crystal; space group; system; functional; result; lab value
orthorhombic ScLaO3; -; (001) in-plane biaxial strain of +1.6%; r2SCAN meta-GGA; "unit-cell edge length a 5.888 angstrom; unit cell dimension b 8.226 angstrom; cell parameter along the c axis 5.604 angstrom; density 5.673 g cm⁻³; average distance from each atom to its closest neighbor 2.165 angstrom; shortest Sc–neighbor distance in the first coordination shell 2.101 angstrom"; "ScLaO3 (Pnma): a = 5.791, b = 8.095, c = 5.68 Å (diffraction, on the paper's own axes); unstrained ScLaO3 (perovskite, Pnma): density 5.786 g/cm³ (from unit-cell volume)"
L12 AuCu3; Pm-3m; -; vdW-DF-cx; unit-cell edge length a 3.728 angstrom; a = 3.749 Å (AuCu3 I, single crystal, 298 K, X-ray diffraction)
CoLaBC; P4/nmm; -; r2SCAN meta-GGA; "unit-cell edge length a 3.769 angstrom; cell parameter along the c axis 7.804 angstrom"; -
Si6GeSn5; Cm; -; r2SCAN meta-GGA; "unit-cell edge length a 11.63 angstrom; unit cell dimension b 4.142 angstrom; cell parameter along the c axis 13.94 angstrom"; -
Ga2Ni9As; P4/mmm; -; GGA-PBEsol; "unit-cell edge length a 3.525 angstrom; cell parameter along the c axis 10.62 angstrom"; -
In2SnO5; Cmcm; Ga substituting for In, 1 in 8; r2SCAN meta-GGA; "unit-cell edge length a 3.975 angstrom; unit cell dimension b 10.65 angstrom; cell parameter along the c axis 10.48 angstrom; doped-site bond distance d_avg, averaged over the 6 nearest neighbours 2.123 angstrom; atomic volume change ΔΩ/Ω_0 -1.934 %"; -
CuPt3Si6; R-3m; -; r2SCAN meta-GGA; "unit-cell edge length a 3.941 angstrom; cell parameter along the c axis 35.14 angstrom; density 8.616 g cm⁻³; average distance from each atom to its closest neighbor 2.463 angstrom"; -
Ni3In; P63/mmc; +1.5% biaxial strain in the (0001) plane; GGA-PBEsol; "unit-cell edge length a 5.345 angstrom; cell parameter along the c axis 4.117 angstrom; density 9.483 g cm⁻³; average distance from each atom to its closest neighbor 2.526 angstrom; shortest Ni–neighbor distance in the first coordination shell 2.488 angstrom; longest Ni–X distance (X = first-shell neighbor) 2.857 angstrom"; unstrained Ni3In (Ni3Sn type, P63/mmc): a = 5.32, c = 4.24 Å
Sr-åkermanite (MgSr2Si2O7); -; -; r²SCAN+rVV10; "unit-cell edge length a 7.988 angstrom; cell parameter along the c axis 5.140 angstrom"; a = 8.011, c = 5.164 Å (295 K, powder XRD)
beta-Ge3N4; -; -; r2SCAN meta-GGA; "unit-cell edge length a 8.044 angstrom; cell parameter along the c axis 3.080 angstrom"; a = 8.032, c = 3.078 Å (β)
In2BP3; I-4m2; zinc dopant on an indium site (Zn_{In}), on 1 of 10 sublattice sites; r2SCAN meta-GGA; "unit-cell edge length a 3.722 angstrom; cell parameter along the c axis 17.26 angstrom; doped-site bond distance d_avg, averaged over the 4 nearest neighbours 2.338 angstrom; atomic volume change ΔΩ/Ω_0 -2.299 %"; -
AgNa5As2S8; Pm; uniaxial [010] strain of +0.75%; r2SCAN meta-GGA; "unit-cell edge length a 6.805 angstrom; unit cell dimension b 8.158 angstrom; cell parameter along the c axis 7.437 angstrom; density 2.531 g cm⁻³; average distance from each atom to its closest neighbor 2.363 angstrom; shortest Na–neighbor distance in the first coordination shell 2.683 angstrom"; -